With vdW-DF-cx, we obtain for monoclinic zinc phosphorus trisulfide in C2/m a calculated band gap of 2.0 eV. Experimentally, Zn2P2S6 (C2/m) has an optical gap of 3.3 eV (taking the gap as direct, at room temperature, from a Tauc plot of absorption, on a single crystal).
With DD-PBE0, we obtain for monoclinic LiAuPbTe2 in P2/c a calculated band gap of 1.2 eV.